First-principles data

γ-indium(II) selenide was studied in r2SCAN and r2SCAN+rVV10, where its high-frequency dielectric constant equals 7.23, its ε0 − ε∞ equals 2.44, its refractive index n equals 2.69, its double refraction equals 0.066, its below-gap reflectance equals 0.210 and its high-frequency polarizability α∞ equals 9.49 Å³ per formula unit. Experiment gives InSe (R3m) an electronic permittivity of 7.4 (in the basal plane).

GaInZn3O6 in R3m was studied in r2SCAN, where its high-frequency dielectric constant equals 4.12, its ε0 − ε∞ equals 6.10, its refractive index n equals 2.03, its double refraction equals 0.003, its below-gap reflectance equals 0.115 and its high-frequency polarizability α∞ equals 15.7 Å³ per formula unit.

Within HSE06, MnLa3S6 in Cmc21 is found to have a high-frequency dielectric constant of 6.86, a refractive index n of 2.62, a double refraction of 0.396, a below-gap reflectance of 0.200 and a high-frequency polarizability α∞ of 40.9 Å³ per formula unit.

fluckite (CaMn(HAsO4)2·2H2O) was studied in r2SCAN+U+rVV10 and HSE06, where its high-frequency dielectric constant equals 2.64, its ε0 − ε∞ equals 3.89, its refractive index n equals 1.63, its double refraction equals 0.030, its below-gap reflectance equals 0.057 and its high-frequency polarizability α∞ equals 18.1 Å³ per formula unit. Measurements on CaMn(HAsO4)2·2H2O (P-1) find a refractive index of 1.618 (fluckite, at 589 nm, least principal value).

Sn3BaO4 in P-62c was studied in r2SCANh, where its high-frequency dielectric constant equals 5.25, its frequency of the lowest Γ-point optical mode equals 62 cm^-1 and its ω_max(Γ) with LO–TO splitting equals 647 cm^-1.

Within r2SCAN, wurtz-stannite MgCu2SiS4 is found to have a high-frequency dielectric constant of 6.03, an ε0 − ε∞ of 2.01, a refractive index n of 2.45, a double refraction of 0.081, a below-gap reflectance of 0.177 and a high-frequency polarizability α∞ of 22.3 Å³ per formula unit.

AlTl2F5 in Cmcm was studied in r2SCAN, where its high-frequency dielectric constant equals 2.64, its ε0 − ε∞ equals 16.9, its refractive index n equals 1.62, its double refraction equals 0.082, its below-gap reflectance equals 0.056 and its high-frequency polarizability α∞ equals 12.2 Å³ per formula unit.

Within r2SCAN+U and HSE06, V6Fe4Mg3O24 in P-1 (remark: has imaginary modes) is found to have a high-frequency dielectric constant of 4.16, a refractive index n of 2.04, a double refraction of 0.075, a below-gap reflectance of 0.117, a high-frequency polarizability α∞ of 56.5 Å³ per formula unit and a highest polar longitudinal optical phonon frequency of 1038 cm^-1.

Within HSE06, hexagonal YFO in P63/mmc is found to have a high-frequency dielectric constant of 4.43, a refractive index n of 2.10, a double refraction of 0.006, a below-gap reflectance of 0.127 and a high-frequency polarizability α∞ of 8.03 Å³ per formula unit. Measurements on YFeO3 (Pnma) find a size of the birefringence of 0.034 (single crystal, n_a - n_b, light along c, wavelengths 1100-1800 nm; later compensator data somewhat smaller, polarization rotation spectrum).

CaCoFeF6 in P42nm was studied in r2SCAN+U and HSE06, where its high-frequency dielectric constant equals 2.23, its ε0 − ε∞ equals 4.90, its refractive index n equals 1.49, its double refraction equals 0.021, its below-gap reflectance equals 0.039 and its high-frequency polarizability α∞ equals 8.23 Å³ per formula unit.

YGd7O12 in I212121 was studied in r2SCAN and HSE06, where its high-frequency dielectric constant equals 3.67, its ε0 − ε∞ equals 10.4, its refractive index n equals 1.92, its double refraction equals 0.000, its below-gap reflectance equals 0.099 and its high-frequency polarizability α∞ equals 35.2 Å³ per formula unit.

Within HSE06, BiNi2FeO6 in R3 is found to have a high-frequency dielectric constant of 5.78, a refractive index n of 2.41, a double refraction of 0.052, a below-gap reflectance of 0.170 and a high-frequency polarizability α∞ of 16.1 Å³ per formula unit.

Within HSE06, ScYS3 in Pnma is found to have a high-frequency dielectric constant of 6.66, a refractive index n of 2.58, a double refraction of 0.068, a below-gap reflectance of 0.195 and a high-frequency polarizability α∞ of 16.6 Å³ per formula unit.

Within r2SCAN+rVV10 and HSE06, Ba5Fe4S11 in Pmn21 is found to have a high-frequency dielectric constant of 5.60, an ε0 − ε∞ of 7.26, a refractive index n of 2.37, a double refraction of 0.075, a below-gap reflectance of 0.165 and a high-frequency polarizability α∞ of 74.2 Å³ per formula unit.

Within HSE06, delafossite silver indium oxide is found to have a high-frequency dielectric constant of 4.60, a refractive index n of 2.14, a double refraction of 0.059, a below-gap reflectance of 0.132 and a high-frequency polarizability α∞ of 7.68 Å³ per formula unit.

CuAgSr2Se2F2 in P-4m2 was studied in HSE06, where its high-frequency dielectric constant equals 4.93, its refractive index n equals 2.22, its double refraction equals 0.283, its below-gap reflectance equals 0.144 and its high-frequency polarizability α∞ equals 20.8 Å³ per formula unit.

SrPtP2O8 in C2/m was studied in HSE06, where its high-frequency dielectric constant equals 3.33, its refractive index n equals 1.82, its double refraction equals 0.095, its below-gap reflectance equals 0.085 and its high-frequency polarizability α∞ equals 15.9 Å³ per formula unit.

Within r2SCAN, Pb(OH)Br in Pnma is found to have a high-frequency dielectric constant of 4.65, an ε0 − ε∞ of 19.0, a refractive index n of 2.16, a double refraction of 0.070, a below-gap reflectance of 0.134 and a high-frequency polarizability α∞ of 10.1 Å³ per formula unit.

VCu2KS4 in Ama2 was studied in HSE06, where its high-frequency dielectric constant equals 5.03, its refractive index n equals 2.24, its double refraction equals 0.260, its below-gap reflectance equals 0.147 and its high-frequency polarizability α∞ equals 24.2 Å³ per formula unit.

Within r2SCAN, IrGeP in Pmn21 is found to have a high-frequency dielectric constant of 19.8, an ε0 − ε∞ of 9.26, a refractive index n of 4.45, a double refraction of 0.702, a below-gap reflectance of 0.401 and a high-frequency polarizability α∞ of 9.83 Å³ per formula unit.

Within HSE06, SrMnB2O6 in R-3 is found to have a high-frequency dielectric constant of 3.92, a refractive index n of 1.98, a double refraction of 0.311, a below-gap reflectance of 0.108 and a high-frequency polarizability α∞ of 12.8 Å³ per formula unit.

perovskite RhNdO3 in Pnma was studied in r2SCAN, where its high-frequency dielectric constant equals 9.13, its ε0 − ε∞ equals 8.70, its refractive index n equals 3.02, its double refraction equals 0.167, its below-gap reflectance equals 0.253 and its high-frequency polarizability α∞ equals 10.6 Å³ per formula unit.

elpasolite TbNaCs2Cl6 was studied in r2SCAN and r2SCAN+rVV10, where its high-frequency dielectric constant equals 2.70, its ε0 − ε∞ equals 4.79, its refractive index n equals 1.64, its double refraction equals 0.000, its below-gap reflectance equals 0.059 and its high-frequency polarizability α∞ equals 26.2 Å³ per formula unit.

C6H14AgClN2O4 in P21/m was studied in HSE06, where its high-frequency dielectric constant equals 2.57, its refractive index n equals 1.60, its double refraction equals 0.027, its below-gap reflectance equals 0.054 and its high-frequency polarizability α∞ equals 19.7 Å³ per formula unit.

Cu2SrF8 in I422 was studied in HSE06, where its high-frequency dielectric constant equals 2.33, its refractive index n equals 1.53, its double refraction equals 0.075, its below-gap reflectance equals 0.043 and its high-frequency polarizability α∞ equals 11.8 Å³ per formula unit.

anti-K2NiF4-type Bi2Ba4O was studied in HSE06, where its high-frequency dielectric constant equals 8.61, its refractive index n equals 2.93, its double refraction equals 0.141, its below-gap reflectance equals 0.242 and its high-frequency polarizability α∞ equals 44.2 Å³ per formula unit.

divanadium pentoxide in P21/c was studied in HSE06, where its high-frequency dielectric constant equals 4.94, its refractive index n equals 2.22, its double refraction equals 0.154, its below-gap reflectance equals 0.144 and its high-frequency polarizability α∞ equals 11.6 Å³ per formula unit. When V2O5 (Pmmn) is measured, the electronic permittivity is 4 and the refractive index is 2.42.

Within r2SCAN0, beta-GaS in P63/mmc is found to have a high-frequency dielectric constant of 5.16. When it is measured, the electronic permittivity is 6.7 (hexagonal, in the basal plane).

AlGaMgS4 in I-4 was studied in r2SCAN, where its high-frequency dielectric constant equals 4.51, its ε0 − ε∞ equals 2.75, its refractive index n equals 2.12, its double refraction equals 0.035, its below-gap reflectance equals 0.129 and its high-frequency polarizability α∞ equals 20.0 Å³ per formula unit.

Within HSE06, Ti3MgLa2Ca2O12 in P1 is found to have a high-frequency dielectric constant of 4.65, a refractive index n of 2.16, a double refraction of 0.032, a below-gap reflectance of 0.134 and a high-frequency polarizability α∞ of 30.8 Å³ per formula unit.

Within HSE06, PtNiF6 in R-3 is found to have a high-frequency dielectric constant of 2.91, a refractive index n of 1.71, a double refraction of 0.035, a below-gap reflectance of 0.068 and a high-frequency polarizability α∞ of 8.90 Å³ per formula unit.

Ruddlesden-Popper Zn2K3F7 was studied in HSE06, where its high-frequency dielectric constant equals 2.09, its refractive index n equals 1.45, its double refraction equals 0.005, its below-gap reflectance equals 0.033 and its high-frequency polarizability α∞ equals 11.0 Å³ per formula unit.